Simulation summary

Ti₂NbWC₄ (space group I4̄m2) / r2SCAN / density ρ: 8.38 g/cm^3 / signed distance to the hull of all other phases (positive above): 49 meV/atom / E_coh: 7.46 eV atom⁻¹ / total DOS at the Fermi energy: 0.29 per eV per atom
yttrium oxyorthogermanate (201̄) (C2/c)/gallium(III) selenide (010) (Cc) heterojunction / r2SCAN+rVV10 with HSE06 band edges / band offset VBM(film) − VBM(substrate): -2.92 eV / band offset CBM(film) − CBM(substrate): 0.888 eV
PtGeSe (space group P213) / r2SCAN / E(VB) − E(VB−1): 0.30 eV
Eu₃InO (space group Pm3̄m) / r2SCAN+rVV10 / magnetization: 2.00 T / spin polarization at the Fermi level: 37 %
2H-AgGaO2 (space group P63/mmc) / r2SCAN / rate of change of the band gap with pressure: 18.4 meV/GPa / theoretical volumetric deformation potential of the energy gap: -2.89 eV / theoretical rate of change of the minimum vertical gap with the natural logarithm of volume: -4.41 eV / K: 157 GPa [experimental value: AgGaO2 (delafossite, R-3m): bulk modulus = 172 GPa (powder, high-pressure X-ray diffraction)]
LaMnNi₃Al (space group P6̄m2) / r2SCAN / theoretical electronic band gap: 0.00 eV
Rb₅LiO₂Te (space group P4/mmm) / r2SCAN+rVV10 shifted to the HSE06 gap / theoretical absorption edge offset above Eg: 0.34 eV / lowest photon energy with direct absorption coefficient α_dir ≥ 10 μm⁻¹: 3.34 eV / direct absorption coefficient at 589 nm: 0.017 per μm / ideal PCE at 0.5 μm absorber thickness (direct transitions only): 13.4 %
Ti₄PSe₅ (space group C2/m) / r2SCAN / imaginary dielectric function ε2 (interband only) at 0.5 eV: 12 / imaginary dielectric function ε2 (interband only) at 0.75 eV: 17 / imaginary dielectric function ε2 (interband only) at 1 eV: 30 / imaginary dielectric function ε2 (interband only) at 1.25 eV: 27 / imaginary dielectric function ε2 (interband only) at 1.5 eV: 18 / imaginary dielectric function ε2 (interband only) at 2 eV: 12
CuAlTe2 (space group I-42d), -0.75% uniaxial strain along [001] / PBEsol+D3 / theoretical smallest direct gap: 1.030 eV [experimental value: unstrained CuAlTe2 (I-42d): band gap = 2.06 eV (approximate)]
C₆H₄CuN₅ (space group P1̄) / HSE06 / theoretical electronic band gap: 3.05 eV
Ta₈Nb₃ (space group C2/m), (110) facet, slab thickness = 13.3 Å / HSE06 / average DOS within approximately ±0.2 eV of the Fermi level: 0.953 states/eV per atom
V₂SbO₆ (space group P4₂nm) / r2SCAN+U / ΔE_hull: 0.0 meV/atom / density ρ: 5.57 g/cm^3 / DFT+SOC formation energy: -2.214 eV atom⁻¹
V₃(P₂O₇)₂ (space group P2₁/c) / r2SCAN+U / cell volume per atom: 11.8 Å³ per atom
CaSnWO₆ (space group P3̄1c) / r2SCAN / per-atom electron population of the occupied O(2p) states: 5.0 / O 2p-band center vs. VBM (occupied states): -1.92 eV
CaPdF₅ (space group Immm) / r2SCAN shifted to the HSE06 gap / theoretical absorption edge offset above Eg: 0.27 eV / lowest photon energy with direct absorption coefficient α_dir ≥ 10 μm⁻¹: 2.53 eV / direct absorption coefficient at 589 nm: 0.00 per μm / ideal PCE at 0.5 μm absorber thickness (direct transitions only): 11.7 %
Hf₅TaSi₄ (space group P4/m) / r2SCAN / N(EF) including spin-orbit coupling: 0.52 per eV per atom / E_coh (SOC): 6.46 eV atom⁻¹